First-principles data

AgTaS3 (space group Cmcm) / HSE06 + spin-orbit coupling / intrinsic electrical conductivity in the c direction divided by the relaxation time at 300 K: 0.00072 ×10¹⁸ per Ω m s / intrinsic electrical conductivity in the c direction divided by the relaxation time at 600 K: 0.10 ×10¹⁸ per Ω m s / intrinsic electrical conductivity in the c direction divided by the relaxation time at 900 K: 0.67 ×10¹⁸ per Ω m s
ordered Nb0.5Ta0.5C (space group P4mm) / PET-OMAD-S (machine-learned potential) / lowest optical-branch frequency at the BZ center (negative for an imaginary mode): 69.01 1/cm
SrRhAsO6 (space group P312) / r2SCAN / distance to the convex hull: 89 meV per atom / cohesive energy: 4.64 eV per atom / ρ: 5.07 g cm⁻³
YSbS3 (space group P21/m) / r²SCAN+rVV10 and r²SCAN / α_e: 1.52 / polaronic binding energy of a conduction electron: 51 meV / Fröhlich electron-phonon coupling parameter for holes: 1.27 / hole polaron binding energy: 42 meV / polaron mass for holes: 0.91 m_0 / mean longitudinal optical phonon energy: 32 meV
ordered Mg0.5Zn0.5O (space group P3m1), temp. 600 K / r2SCAN / median mean free path Λ of thermal energy carriers: 27 nm / median heat-carrier speed: 3.3 km/s / median lifetime of the phonons responsible for heat conduction: 8.6 ps
Zr2In5 (space group P4/mbm) / r2SCAN / zirconium electric field gradient (V_zz): -5.78 ×10²¹ V/m² / Zr-site field-gradient asymmetry parameter: 0.48 / abs(C_Q) for Zr: 24.6 MHz / position of the highest-frequency peak in the zirconium NQR spectrum: 7.08 MHz
YBaCuFeO5 (space group P4mm), +1% uniaxial strain along [001] / PET-OMat-S (machine-learned potential) (remark: not the ground state; without LO-TO splitting) / highest-frequency Γ mode without LO–TO splitting: 599 1/cm [observed: unstrained YBaCuFeO5 (alloy, P4/mmm): highest zone-centre phonon = 675 cm⁻¹ (300 K, Raman)]
RhVO4 (rhodium vanadate) (space group Cmcm), (112) surface, outermost layer a half-occupied layer of O, subsurface a half-occupied layer of O and O / r2SCAN / direction-averaged surface stress (tensile positive): 0.1 N/m
MgGa12Al6 (space group R-3) / r2SCAN / ħω_p (intraband, unscreened): 8.84 eV / lowest of the three principal unscreened plasma energies: 8.75 eV / lowest-energy plasmon: 14.28 eV / −ε_1/ε_2 at 633 nm: 3.4 / solar energy absorption of an opaque layer: 7 % / fraction of daylight transmitted by a 10-nm-thick film: 8 %
Na2Ti3O7-type lithium trititanate / r2SCAN / maximum polar LO phonon wavenumber: 968 1/cm
Sr3Au4In2 (space group C2/m) / r2SCAN / K_0: 53 GPa
Zn4In2AsPN8 (space group Pm) / HSE06 / computed E_g^dir: 2.640 eV
La2NiPt3Sn4 (space group P-4m2), 119Sn Mössbauer spectroscopy / r2SCAN / average Mössbauer isomer shift (IS) referenced to CaSnO3 or SnO2: 1.59 mm/s
amorphous Mg0.6B0.4O1.2 deposited on Si / r²SCAN with hybrid band edges (remark: a learned potential made the glass; this method failed its lab check) / conduction band offset (insulator relative to the semiconductor): 1.931 eV / valence band offset (barrier for holes): 4.452 eV
NiPt3Al (space group Cmcm) / r2SCAN / Ni-projected spin moment magnitude from a calculation with spin-orbit coupling: 0.81 μB / Pt-projected spin moment magnitude from a calculation with spin-orbit coupling: 0.12 μB / net μ_spin (SOC): 1.07 μB per formula unit
AlGa2NAs2 (space group Imm2) / MACE-MPA-0 (machine-learned potential) (remark: doubtful: it relaxed to a cell whose proportions differ from the given one's by over 8%) / Debye temperature (elastic): 318.7 K
BeHgS2 (space group R3m), (11-20) surface, 7.5 Å film / HSE06 / surface ionization potential: 6.45 eV
hexagonal CrSb(10-10) on top of cubic LiF(100) / r²SCAN+rVV10 with HSE06 band edges (remark: this method failed a lab check: a barrier's change between two metals on one substrate) / n-type barrier height: 7.05 eV / p-type barrier height: 4.80 eV
NiP (nickel monophosphide) (space group P6_3/mmc) / r²SCAN, from the Fermi surface / mean intraband plasma frequency: 6.49 eV
AuIn (space group Pnma) / r2SCAN / DOS(E_F): 0.28 per eV per atom
Sr2Pd2Ag (space group P4/mbm) / SevenNet-l3i5 (machine-learned potential) (remark: without LO-TO splitting) / highest-frequency Γ mode without LO–TO splitting: 148 1/cm
NiRh4Zn (space group C2/m) / r2SCAN / net magnetic moment μ: 0.36 μB/atom
Fr2AgBi (space group Cmcm) / r²SCAN+rVV10 / electron density-of-states effective mass: 0.16 m_0 / effective density of states at the conduction band edge at 300 K: 1.7e+18 per cm³ / energy separation between the two lowest conduction bands: 0.51 eV / effective hole mass: 2.0 m_0 / hole density-of-states effective mass: 3.3 m_0 / effective valence band density of states (300 K): 1.5e+20 per cm³
Ba23Pb(BO3)8P8 (space group P3m1), (0001) surface / r2SCAN (remark: may be polar) / surface energy per unit area: 0.66 J/m^2
AgCd2AlS4 (space group I-42m), silicon atom occupying an aluminum lattice site, Δμ at the growth limit of lowest defect ΔH_f / r²SCAN with HSE06 band edges / ΔH_f (E_F = E_VBM + E_g/2): 0.20 eV
LaMgSn2 (space group I-42m), holes / HSE06 + spin-orbit coupling / S (600 K, doping 1e+18 cm⁻³): 4 uV/K / S (600 K, doping 1e+19 cm⁻³): 4 uV/K / S (600 K, doping 1e+20 cm⁻³): 6 uV/K / S (600 K, doping 1e+21 cm⁻³): 23 uV/K
rock-salt SnSe (space group Fm-3m) / r²SCAN + spin-orbit coupling (remark: The undoped crystal's own electrons and holes change the coefficient by 10 μV/K or more up to 10¹⁸ per cm³ at 300 K, up to 10¹⁹ at 600 K and up to 10²⁰ at 900 K, and the second set's often at heavier doping and lower temperature too. Those values, of which some even have their sign reversed, hang on the gap, and on giving electrons and holes the same relaxation time. r2SCAN usually makes a gap too narrow. HSE06 gives these bands a gap of 0.20 eV) / intrinsic conductivity normalised by the relaxation time τ at 300 K: 0.38 ×10¹⁸ per Ω m s / intrinsic conductivity normalised by the relaxation time τ at 600 K: 4.8 ×10¹⁸ per Ω m s / intrinsic conductivity normalised by the relaxation time τ at 900 K: 13 ×10¹⁸ per Ω m s
La2Pd2O5 (space group P4_2/m), missing lanthanum atom / HSE06 / (2−/3−) charge transition level above the VBM: 1.02 eV / (2−/3−) charge transition level below the CBM: 1.86 eV
CdGa4As4S (space group R3m), oxygen atom occupying an arsenic lattice site, 3a (0, 0, 0.05) / HSE06 (remark: further charges may be stable) / (+/−) charge transition level above the VBM: 0.93 eV / (+/−) charge transition level below the CBM: 0.31 eV
RbZr2(PO4)3 (space group R-3c), Zr vacancy, in the growth that favours it most / r²SCAN with HSE06 band edges / ΔH_f (E_F = E_VBM + E_g/2): 5.13 eV
ScSeBr (space group Pmmn) / r²SCAN+rVV10 / ΔH_f: -1.96 eV per atom
RhSi4As4 (space group P1) / r2SCAN / second-order elastic constant C11: 148 GPa / second-order elastic constant C12: 65.7 GPa / second-order elastic constant C13: 58.7 GPa / second-order elastic constant C22: 152 GPa / second-order elastic constant C23: 57.5 GPa / second-order elastic constant C33: 155 GPa